Compound  Symmetry  Case  Theory  Remark  Result  experimental value
TlLaTe2  R-3m  -  r2SCAN+rVV10  -  enthalpy of formation -1.3 eV/atom  -
Ba₂O₆PaY  Fm3̄m  -  r2SCAN with spin-orbit coupling  -  electronic band gap Eg at the r²SCAN+SOC level 3.62 eV  -
Cr₃NbO₈  P2₁/c  -  r2SCAN+U  -  maximum magnetic moment on an individual atom 2.11 μB; Js 0.67 T; magnitude of the spin polarization at the Fermi level 100 %; lowest energy among non-FM spin configurations, referenced to FM 18.6 meV per magnetic atom  -
B2 RuZr  Pm3̄m  (001) plane strained biaxially by +3%  GGA-PBE  -  c-axis resistivity scaling figure of merit (ρ0λ) 17.99 10⁻¹⁶ Ω m²; total energy per atom referenced to zero strain 33.02 meV/atom; mean in-plane stress (negative in compression) 10.06 GPa  -
Cu₂HgI₂S  Cmc2₁  -  HSEsol  -  enthalpy of formation -0.4 eV/atom  -
CrGaLi₂O₄  P2/c  -  GGA-PBEsol  -  bandwidth W of the frontier d manifold 1.02 eV; largest hopping integral in the frontier d bands 0.294 eV; frontier d-level spread 0.09 eV  -
Ba2Co2O5  C2/c  -  r2SCAN+U  -  theoretical density 5.97 g/cm³  -
HfSi₂ (150) surface  Cmmm  -  r²SCAN  -  E_surf 1.5 J/m2  -
hexagonal TeZn  P6₃mc  -  GGA-PBEsol  -  volume per atom 28 A^3/atom  volume = 27.59 Å³/atom (diffraction)
2H-S₂Sn  P3̄m1  (0001) plane strained biaxially by +0.75%  r2SCAN+rVV10  -  volume per atom 23 A^3/atom  -
Gd2CuO4  I4/mmm  -  r2SCAN+rVV10  -  theoretical density 8.31 g/cm³; energy above the convex hull of competing phases -15 meV/atom; atomisation energy per atom 6.38 eV/atom  -
Al₃MgN₅Zr  R3m  -  r²SCAN  -  volume per atom 11 A^3/atom  -
LaPt₂Tl  P6₃/mmc  -  r²SCAN  -  volume per atom 22 A^3/atom  -
fluorite-type Ga₂Pt  -  (110) plane strained biaxially by -1%  GGA-PBEsol  -  ρ(300 K) 11 μΩ cm  unstrained Ga2Pt (Fm-3m): resistivity = 19.05 μΩ cm (single crystal, 293 K, four-probe)
LuCuTe2  Pnma  temperature: 600, bands: hse06, doping: 20  Boltzmann transport at a constant relaxation time (r2SCAN's bands fitted to HSE06's, with spin-orbit coupling)  -  p-type Seebeck coefficient S (CRTA, p = 10²⁰ cm⁻³, T = 600 K) 124 uV/K; conductivity effective mass at a hole concentration of 10²⁰ cm⁻³ and 600 K 0.43 m_e; complexity factor Nv*K* at a hole doping level of 10²⁰ cm⁻³ and T = 600 K 1.3; (S²σ)_max for hole doping (CRTA, τ = 10 fs, T = 600 K) 10.3 μW/(cm K²); doping-optimized p-type power factor along the most favorable axis at 600 K for a 10 fs scattering time 12.6 μW/(cm K²); best-to-worst-axis S²σ ratio at 600 K, at the hole concentration that maximizes the best-axis S²σ 2.1  -
CdO  Fm-3m  +0.75% biaxial strain in the (111) plane  PBE+D3(BJ)  -  total energy per atom referenced to zero strain 0.907 meV/atom; mean in-plane stress (negative in compression) 1.401 GPa  -
Ti₂O₃(OH)₂·2H₂O  C2/m  -  the Bethe-Salpeter equation (on r2SCAN's bands)  -  Bethe-Salpeter binding energy Eb of the first singlet exciton 1.281 eV; first bright exciton energy above S1 191 meV; energy of the first non-dark singlet exciton relative to the lowest singlet 0.000 meV; total oscillator strength of the first bright excitonic transition 2.86 per nm³; polarization-maximized oscillator strength of the lowest bright excitonic transition 8.6 per nm³; ΔEST 26.2 meV  -
B₃FH₁₂Sr₂  Cmcm  -  r²SCAN  -  calculated Eg (direct) 6.53 eV  -
ISbSe  F4̄3m  -  r²SCAN  -  volume per atom 37 A^3/atom  ISbSe (Pnma): volume = 31.15 Å³/atom (diffraction)
Cs₆OSe₂  Fm3̄m  -  HSE06+D3  -  enthalpy of formation -1.2 eV/atom  -
δ-H₂Ti  Fm3̄m  (001) plane strained biaxially by -3%  GGA-PBEsol  -  calculated bandgap 0.0 eV  unstrained H2Ti (Fm-3m): band gap = 0 eV (metallic, no gap)
2H-LiNbS₂  -  -  PBE0@PBE  -  calculated bandgap 1.7 eV  -
magnesiochromite (Cr₂MgO₄)  -  -  r²SCAN  -  theoretical density 4.42 g/cm³; atomisation energy per atom 5.50 eV/atom  density = 4.414 g/cm³ (spinel, calculated from cell)
4H-Ge  P63/mmc  +2% biaxial strain in the (0001) plane  GGA-PBEsol  doubtful  lowest ω_opt(Γ) (< 0 if imaginary) 45.87 cm⁻¹  -